Computed values

InAlN2 in R-3m, under biaxial strain of -1% in the (0001) plane
functional: PBEsol on HSE06 bands with spin–orbit coupling
electron mobility at 300 K (mean over directions): 948.5 cm²/(V s)
electron mobility at 300 K (in the strained plane, on average): 876.3 cm²/(V s)
electron mobility at 300 K (normal to the strained plane): 1093 cm²/(V s)
hole mobility at 300 K (mean over directions): 39.82 cm²/(V s)
hole mobility at 300 K (in the strained plane, on average): 32.22 cm²/(V s)
hole mobility at 300 K (normal to the strained plane): 55.01 cm²/(V s)

beta-CdH2O2
functional: PBEsol on HSE06 bands with spin–orbit coupling
electron mobility at 300 K (mean over directions): 103.3 cm²/(V s)
electron mobility at 300 K (in the basal plane): 115.5 cm²/(V s)
electron mobility at 300 K (along c): 79.02 cm²/(V s)

SrGaGeH in P3m1
functional: PBEsol on HSE06 bands with spin–orbit coupling
electron mobility at 300 K (mean over directions): 219.2 cm²/(V s)
electron mobility at 300 K (in the basal plane): 293.6 cm²/(V s)
electron mobility at 300 K (along c): 70.41 cm²/(V s)
electron mobility at 300 K (in the strained plane, on average): 293.6 cm²/(V s)
electron mobility at 300 K (normal to the strained plane): 70.41 cm²/(V s)
hole mobility at 300 K (mean over directions): 357.7 cm²/(V s)

silicon carbide in P-6m2, under biaxial strain of -0.5% in the (0001) plane
functional: PBEsol on HSE06 bands with spin–orbit coupling
electron mobility at 300 K (mean over directions): 207.5 cm²/(V s)
electron mobility at 300 K (in the strained plane, on average): 273.4 cm²/(V s)
electron mobility at 300 K (normal to the strained plane): 75.82 cm²/(V s)
hole mobility at 300 K (mean over directions): 60.73 cm²/(V s)
hole mobility at 300 K (in the strained plane, on average): 75.57 cm²/(V s)
hole mobility at 300 K (normal to the strained plane): 31.05 cm²/(V s)
experiment: unstrained SiC (4H): electron mobility = 1000 cm²/(V s) (bulk mobility, upper value); unstrained SiC (phase not stated): hole mobility = 120 cm²/(V s)

GaAlN2 in R-3m, +0.8% axial strain in the [0001] direction
functional: PBEsol on HSE06 bands with spin–orbit coupling
electron mobility at 300 K (mean over directions): 539.2 cm²/(V s)
electron mobility at 300 K (along the stress): 601.6 cm²/(V s)
electron mobility at 300 K (across the stress, on average): 508.1 cm²/(V s)
hole mobility at 300 K (mean over directions): 37.24 cm²/(V s)
hole mobility at 300 K (along the stress): 14.75 cm²/(V s)
hole mobility at 300 K (across the stress, on average): 48.48 cm²/(V s)
experiment: Al0.5Ga0.5N (alloy, P63mc): electron mobility = 33.6 cm²/(V s) (film, doped, 1.4e+18 carriers per cm³, 295 K, Hall mobility, van der Pauw Hall effect); Al0.5Ga0.5N (alloy, wurtzite, P63mc): hole mobility = 2.7 cm²/(V s) (film, 2.2e+17 carriers per cm³, p-type, Mg-doped, on AlN/sapphire template)

w-BN in P63mc
functional: PBEsol on HSE06 bands with spin–orbit coupling
electron mobility at 300 K (mean over directions): 2493 cm²/(V s)
electron mobility at 300 K (in the basal plane): 2274 cm²/(V s)
electron mobility at 300 K (along c): 2931 cm²/(V s)
hole mobility at 300 K (mean over directions): 486.9 cm²/(V s)
hole mobility at 300 K (in the basal plane): 550.6 cm²/(V s)
hole mobility at 300 K (along c): 359.5 cm²/(V s)
experiment: BN (cubic, F-43m): electron mobility = 200 cm²/(V s) (300 K), hole mobility = 500 cm²/(V s) (300 K), hole mobility = 500 cm²/(V s) (300 K, p-type, acceptor concentration 5e18 cm-3); BN (zincblende, F-43m): electron mobility = 200 cm²/(V s) (n-type, highest achieved, donor density 6e16 cm-3)

aluminum nitride
functional: PBEsol on HSE06 bands with spin–orbit coupling
electron mobility at 300 K (mean over directions): 792.6 cm²/(V s)
electron mobility at 300 K (in the basal plane): 917.2 cm²/(V s)
electron mobility at 300 K (along c): 543.4 cm²/(V s)
hole mobility at 300 K (mean over directions): 69.64 cm²/(V s)
hole mobility at 300 K (in the basal plane): 26.87 cm²/(V s)
hole mobility at 300 K (along c): 155.2 cm²/(V s)
experiment: electron mobility = 426 cm²/(V s), hole mobility = 14 cm²/(V s) (wurtzite, 300 K, intrinsic), hole mobility = 14 cm²/(V s) (298 K)

gallium phosphide
functional: PBEsol on HSE06 bands with spin–orbit coupling
electron mobility at 300 K (mean over directions): 280.2 cm²/(V s)
hole mobility at 300 K (mean over directions): 241.1 cm²/(V s)
experiment: electron mobility = 250 cm²/(V s) (300 K, handbook's upper value for pure samples), hole mobility = 135 cm²/(V s) (295 K, Hall mobility)

berndtite (tin disulfide) in P-3m1, under biaxial strain of -0.75% in the (0001) plane
functional: PBEsol on HSE06 bands with spin–orbit coupling
remark: doubtful: the cell may not be fully relaxed
electron mobility at 300 K (mean over directions): 70.58 cm²/(V s)
electron mobility at 300 K (in the strained plane, on average): 76.68 cm²/(V s)
electron mobility at 300 K (normal to the strained plane): 58.39 cm²/(V s)
hole mobility at 300 K (mean over directions): 13.62 cm²/(V s)
hole mobility at 300 K (in the strained plane, on average): 6.340 cm²/(V s)
hole mobility at 300 K (normal to the strained plane): 28.18 cm²/(V s)
experiment: unstrained SnS2 (P-3m1): electron mobility = 50 cm²/(V s) (single crystal)

CdZnSe2 in P-4m2, -3% axial strain in the [001] direction
functional: PBEsol on HSE06 bands with spin–orbit coupling
electron mobility at 300 K (mean over directions): 748.9 cm²/(V s)
electron mobility at 300 K (along the stress): 723.2 cm²/(V s)
electron mobility at 300 K (across the stress, on average): 761.8 cm²/(V s)
hole mobility at 300 K (mean over directions): 52.21 cm²/(V s)
hole mobility at 300 K (along the stress): 50.39 cm²/(V s)
hole mobility at 300 K (across the stress, on average): 53.12 cm²/(V s)

LiScS2 in R-3m, +1.5% uniaxial strain along [1-100]
functional: PBEsol on HSE06 bands with spin–orbit coupling
electron mobility at 300 K (mean over directions): 67.49 cm²/(V s)
electron mobility at 300 K (along the stress): 64.73 cm²/(V s)
electron mobility at 300 K (across the stress, on average): 68.87 cm²/(V s)
hole mobility at 300 K (mean over directions): 29.80 cm²/(V s)
hole mobility at 300 K (along the stress): 19.30 cm²/(V s)
hole mobility at 300 K (across the stress, on average): 35.05 cm²/(V s)

Cd2SSe in P-4m2, under biaxial strain of -2.4% in the (001) plane
functional: PBEsol on HSE06 bands with spin–orbit coupling
electron mobility at 300 K (mean over directions): 552.6 cm²/(V s)
electron mobility at 300 K (in the strained plane, on average): 558.2 cm²/(V s)
electron mobility at 300 K (normal to the strained plane): 541.3 cm²/(V s)
hole mobility at 300 K (mean over directions): 58.64 cm²/(V s)
hole mobility at 300 K (in the strained plane, on average): 66.58 cm²/(V s)
hole mobility at 300 K (normal to the strained plane): 42.75 cm²/(V s)

MgZnO2 in P-4m2, under biaxial strain of +2% in the (100) plane
functional: PBEsol on HSE06 bands with spin–orbit coupling
electron mobility at 300 K (mean over directions): 200.4 cm²/(V s)
electron mobility at 300 K (in the strained plane, on average): 208.5 cm²/(V s)
electron mobility at 300 K (normal to the strained plane): 184.0 cm²/(V s)

ZrPtGe in F-43m, +2% biaxial strain in the (111) plane
functional: PBEsol on HSE06 bands with spin–orbit coupling
electron mobility at 300 K (mean over directions): 57.61 cm²/(V s)
electron mobility at 300 K (in the strained plane, on average): 61.20 cm²/(V s)
electron mobility at 300 K (normal to the strained plane): 50.43 cm²/(V s)
hole mobility at 300 K (mean over directions): 333.8 cm²/(V s)
hole mobility at 300 K (in the strained plane, on average): 215.9 cm²/(V s)
hole mobility at 300 K (normal to the strained plane): 569.7 cm²/(V s)

AlBN2 in P3m1, under biaxial strain of -1.2% in the (10-10) plane
functional: PBEsol on HSE06 bands with spin–orbit coupling
electron mobility at 300 K (mean over directions): 132.6 cm²/(V s)
electron mobility at 300 K (in the strained plane, on average): 154.5 cm²/(V s)
electron mobility at 300 K (normal to the strained plane): 88.75 cm²/(V s)

ScInN2 in P-4m2, -1% biaxial strain in the (001) plane
functional: PBEsol on HSE06 bands with spin–orbit coupling
electron mobility at 300 K (mean over directions): 562.4 cm²/(V s)
electron mobility at 300 K (in the strained plane, on average): 602.9 cm²/(V s)
electron mobility at 300 K (normal to the strained plane): 481.5 cm²/(V s)
hole mobility at 300 K (mean over directions): 43.77 cm²/(V s)
hole mobility at 300 K (in the strained plane, on average): 39.40 cm²/(V s)
hole mobility at 300 K (normal to the strained plane): 52.50 cm²/(V s)

aluminum antimonide, under 4 GPa
functional: PBEsol on HSE06 bands with spin–orbit coupling
electron mobility at 300 K (mean over directions): 370.7 cm²/(V s)
hole mobility at 300 K (mean over directions): 519.7 cm²/(V s)
experiment: AlSb (cubic, F-43m) at ambient pressure: electron mobility = 200 cm²/(V s) (300 K), hole mobility = 400 cm²/(V s)

B3N2As in I-4m2, under biaxial strain of -1.6% in the (001) plane
functional: PBEsol on HSE06 bands with spin–orbit coupling
electron mobility at 300 K (mean over directions): 518.9 cm²/(V s)
electron mobility at 300 K (in the strained plane, on average): 458.6 cm²/(V s)
electron mobility at 300 K (normal to the strained plane): 639.2 cm²/(V s)
hole mobility at 300 K (mean over directions): 99.61 cm²/(V s)
hole mobility at 300 K (in the strained plane, on average): 147.5 cm²/(V s)
hole mobility at 300 K (normal to the strained plane): 3.736 cm²/(V s)

InGaN2 in P3m1, -2% biaxial strain in the (0001) plane
functional: PBEsol on HSE06 bands with spin–orbit coupling
electron mobility at 300 K (mean over directions): 1571 cm²/(V s)
electron mobility at 300 K (in the strained plane, on average): 1399 cm²/(V s)
electron mobility at 300 K (normal to the strained plane): 1915 cm²/(V s)
hole mobility at 300 K (mean over directions): 47.98 cm²/(V s)
hole mobility at 300 K (in the strained plane, on average): 55.72 cm²/(V s)
hole mobility at 300 K (normal to the strained plane): 32.50 cm²/(V s)

ScAlN2 in P4/mmm
functional: PBEsol on HSE06 bands with spin–orbit coupling
remark: doubtful
electron mobility at 300 K (mean over directions): 444.9 cm²/(V s)
electron mobility at 300 K (in the basal plane): 636.9 cm²/(V s)
electron mobility at 300 K (along c): 60.96 cm²/(V s)
electron mobility at 300 K (along the stress): 636.9 cm²/(V s)
electron mobility at 300 K (across the stress, on average): 348.9 cm²/(V s)
hole mobility at 300 K (along c): 112.1 cm²/(V s)

antifluorite K2Se in Fm-3m, at 1 GPa
functional: PBEsol on HSE06 bands with spin–orbit coupling
electron mobility at 300 K (mean over directions): 60.47 cm²/(V s)

zinc-blende BP in F-43m
functional: PBEsol on HSE06 bands with spin–orbit coupling
electron mobility at 300 K (mean over directions): 1388 cm²/(V s)
electron mobility at 300 K (along the stress): 1388 cm²/(V s)
electron mobility at 300 K (across the stress, on average): 1388 cm²/(V s)
hole mobility at 300 K (mean over directions): 1014 cm²/(V s)
hole mobility at 300 K (along the stress): 1014 cm²/(V s)
hole mobility at 300 K (across the stress, on average): 1014 cm²/(V s)
experiment: electron mobility = 40 cm²/(V s) (zincblende, 300 K, approximate), hole mobility = 500 cm²/(V s) (zincblende, 300 K, heavy holes)

GaAl3N4 in P-4m2
functional: PBEsol on HSE06 bands with spin–orbit coupling
electron mobility at 300 K (mean over directions): 534.8 cm²/(V s)
electron mobility at 300 K (in the basal plane): 486.8 cm²/(V s)
electron mobility at 300 K (along c): 630.7 cm²/(V s)
electron mobility at 300 K (along the stress): 630.7 cm²/(V s)
electron mobility at 300 K (across the stress, on average): 486.8 cm²/(V s)
hole mobility at 300 K (mean over directions): 31.77 cm²/(V s)
experiment: Al0.75Ga0.25N (alloy, P63mc): electron mobility = 23.3 cm²/(V s) (film, 8.1e+18 carriers per cm³, n-type, Si-doped), electron mobility = 26 cm²/(V s) (film, doped, 5.6e+18 carriers per cm³, 295 K, Hall mobility, Hall effect)

antifluorite sodium selenide, under biaxial strain of +1% in the (001) plane
functional: PBEsol on HSE06 bands with spin–orbit coupling
electron mobility at 300 K (mean over directions): 97.33 cm²/(V s)
electron mobility at 300 K (in the strained plane, on average): 98.06 cm²/(V s)
electron mobility at 300 K (normal to the strained plane): 95.89 cm²/(V s)